First-principles data

Within r²SCAN, Sr2CuO3 (distrontium cuprate) [Immm] (+2% biaxial strain parallel to (010), zero out-of-plane strain) is found to have a lowest optical phonon at the zone centre (negative if imaginary) of 113.0 cm⁻¹.
PbGe3O8 [P2/m] was studied in GGA-PBEsol, where its lowest optical phonon at the zone centre (negative if imaginary) equals 101.0 cm⁻¹, its mean lattice thermal conductivity at 300 K equals 12.07 W/(m K) and its mean lattice thermal conductivity at 300 K with a single isotope of each element equals 12.21 W/(m K).
Bi2AlS4Cl [C2/m] was studied in GGA-PBEsol, where its lowest optical phonon at the zone centre (negative if imaginary) equals 45.77 cm⁻¹.
TiFe2Co2Au [Imm2] (-1% (001) biaxial strain) was studied in CHGNet 0.3.0 (machine-learned potential), where its lowest optical phonon at the zone centre (negative if imaginary) equals -76.76 cm⁻¹.
Nb10SnPb [C2/m] was studied in r²SCAN, where its lowest optical phonon at the zone centre (negative if imaginary) equals 65.41 cm⁻¹.
Within BEEF-vdW, NaLiS2 [P-6m2] is found to have a lowest optical phonon at the zone centre (negative if imaginary) of 74.89 cm⁻¹.
NbWMo2Si8 [P4/mmm] was studied in GGA-PBEsol, where its lowest optical phonon at the zone centre (negative if imaginary) equals 102.1 cm⁻¹, its resistivity from phonons at 300 K (in the basal plane) equals 17.09 μΩ cm, its resistivity from phonons at 300 K (along c) equals 43.75 μΩ cm, its electron-phonon coupling constant λ equals 0.190 and its electrons' mean free path at 300 K equals 16.64 nm.
Ag5Al [P4/mmm] (ε_[100] = +1.5%, uniaxial) was studied in EAM (force field), where its lowest optical phonon at the zone centre (negative if imaginary) equals 51.22 cm⁻¹.
Within HSE, Pt2AuCu3 [P4/mmm] is found to have a lowest optical phonon at the zone centre (negative if imaginary) of 82.49 cm⁻¹.
BeCu2BrCl3 [Cm] was studied in HSE, where its lowest optical phonon at the zone centre (negative if imaginary) equals 52.35 cm⁻¹.
KLaTi2O6 [C2/m] (ε_[010] = +1%, uniaxial) was studied in r²SCAN, where its lowest optical phonon at the zone centre (negative if imaginary) equals 30.84 cm⁻¹, its mean electronic relative permittivity equals 3.483 and its long-wavelength refractive index (mean over directions) equals 1.866.
Within r²SCAN, RbTaF6 (rubidium hexafluorotantalate) [Fm-3m] (ε_[111] = +1%, uniaxial) (remark: doubtful: two programs disagree under PBEsol) is found to have a lowest optical phonon at the zone centre (negative if imaginary) of 14.44 cm⁻¹.
PtSBr2 [P21/m] was studied in DFT-LDA, where its lowest optical phonon at the zone centre (negative if imaginary) equals 48.42 cm⁻¹.
Within rVV10, In4TeSeS2 [R3m] is found to have a lowest optical phonon at the zone centre (negative if imaginary) of 18.43 cm⁻¹.
In3Al2P4Sb [R3m] (+4.5% biaxial strain parallel to (0001), zero out-of-plane strain) was studied in PET-OMAD-S (machine-learned potential), where its lowest optical phonon at the zone centre (negative if imaginary) equals 35.16 cm⁻¹.
Experiment gives LuPO4 (I41/amd) at ambient pressure a thermal conductivity of 11.97 W/(m K) (polycrystal, 98% dense, 293 K, from thermal diffusivity and specific heat). xenotime-type lutetium orthophosphate (at 4 GPa) was studied in GGA-PBEsol, where its lowest optical phonon at the zone centre (negative if imaginary) equals 96.29 cm⁻¹, its mean lattice thermal conductivity at 300 K equals 17.00 W/(m K), its lattice thermal conductivity across the c axis at 300 K equals 15.91 W/(m K), its lattice thermal conductivity along the c axis at 300 K equals 19.16 W/(m K) and its mean lattice thermal conductivity at 300 K with a single isotope of each element equals 17.01 W/(m K).